{"compound": "Bi2CaO4", "space_group": "C2/m, No. 12", "system": "bismuth-on-calcium antisite defect (Bi_Ca), defect formation energy minimized over growth conditions", "method": "r2SCAN with HSE06 band edges", "remark": "further charges may be stable", "defect formation energy E^f for a mid-gap Fermi level [eV]": -0.27}
{"compound": "AlGa3PtNi3", "space_group": "R3, No. 146", "method": "r²SCAN", "abs. cross section per particle volume (small sphere in water, 400–700 nm) [μm²/μm³]": 13, "abs. cross section per particle volume (small sphere in water, 700–1350 nm) [μm²/μm³]": 5.0}
{"compound": "Ag5Cl7", "space_group": "P-1, No. 2", "method": "r2SCAN+rVV10", "DOS at E_F [per eV per atom]": 0.31}
{"compound": "BaS3", "space_group": "P-42_1m, No. 113", "method": "GGA-PBEsol", "calculated E_gap [eV]": 1.3, "experiment": "BaS3 (P-421m): band gap = 2.6 eV (film, 295 K, optical transmission)"}
{"compound": "NpFrF6", "space_group": "R-3, No. 148", "method": "r²SCAN", "local magnetic moment on Np [Bohr magnetons]": 1.78}
{"compound": "InAu2Mg8", "space_group": "Imm2, No. 44", "method": "r²SCAN", "calculated E_g^SOC [eV]": 0.00}
{"compound": "amorphous Zr55Y45 oxide", "method": "r2SCAN+rVV10", "remark": "a learned potential made the glass", "vibrational specific heat (harmonic, T = 500 K) [J/(g K)]": 0.529, "vibrational specific heat (harmonic, T = 600 K) [J/(g K)]": 0.544}
{"compound": "ZrTaC", "space_group": "P3m1", "method": "r²SCAN", "plasma energy ħω_p [eV]": 3.63, "r.m.s. Fermi speed [×10⁵ m/s]": 3.77, "ρλ [×10⁻¹⁶ Ω m²]": 15.0, "lowest free-carrier plasma energy [eV]": 3.49, "ω_p,max [eV]": 3.70, "electrical resistivity times electron mean free path (ρ·λ) for transport along the best axis [×10⁻¹⁶ Ω m²]": 14.8}
{"compound": "chalcopyrite AlCuS2", "system": "nickel replacing aluminum (Ni_Al), 1 in every 8 substituted", "method": "PBEsol+SOC", "remark": "doubtful: the moment doesn't fit the electron count, so bands are partly filled on this k-mesh", "calculated width of the largest electronic gap close to E_F [eV]": 1.291, "calculated energy gap between occupied and unoccupied states [eV]": 0.000, "experiment": "AlCuS2 (I-42d): band gap = 3.55 eV (as the free exciton's energy, at 10 or 77 K, by photoluminescence, on a single crystal)"}
{"compound": "Ca3PI3(110)", "space_group": "I4_132, No. 214", "system": "terminated by half a plane of Ca2I4 over PI3, from the bulk band edges", "method": "HSE", "surface EA [eV]": 2.7}
{"compound": "Rh5IrAl6", "space_group": "Cmmm", "method": "r²SCAN", "plasma energy ħω_p [eV]": 4.72, "r.m.s. Fermi speed [×10⁵ m/s]": 6.80, "ρλ [×10⁻¹⁶ Ω m²]": 18.2, "lowest free-carrier plasma energy [eV]": 4.61, "ω_p,max [eV]": 4.80, "electrical resistivity times electron mean free path (ρ·λ) for transport along the best axis [×10⁻¹⁶ Ω m²]": 17.5}
{"compound": "In2SbP", "space_group": "I-42d", "system": "at 600 K", "method": "r2SCAN+rVV10", "lattice thermal conductivity κ_L in the a direction [W m-1 K-1]": 5.8, "lattice thermal conductivity along the b axis [W m-1 K-1]": 5.8, "phonon thermal conductivity parallel to c [W m-1 K-1]": 5.6}
{"compound": "HfCdO3", "space_group": "R-3, No. 148", "system": "(10-10) in-plane biaxial strain of +0.8%", "method": "GGA-PBEsol", "energy relative to the unstrained structure [meV atom⁻¹]": 1.034, "average in-plane stress (tensile positive) [GPa]": 1.582}
{"compound": "SnPt2Ge2", "space_group": "C2/m, No. 12", "method": "r²SCAN", "DOS at E_F [per eV per atom]": 0.36}
{"compound": "PdInSn2", "space_group": "P21/m", "method": "r²SCAN", "abs. cross section per particle volume (small sphere in water, 400–700 nm) [μm²/μm³]": 10, "abs. cross section per particle volume (small sphere in water, 700–1350 nm) [μm²/μm³]": 3.1}
{"compound": "NiPdPtFe5", "space_group": "Immm, No. 71", "method": "MACE-MPA-0 (machine-learned potential)", "volume per atom [Å³ per atom]": 13}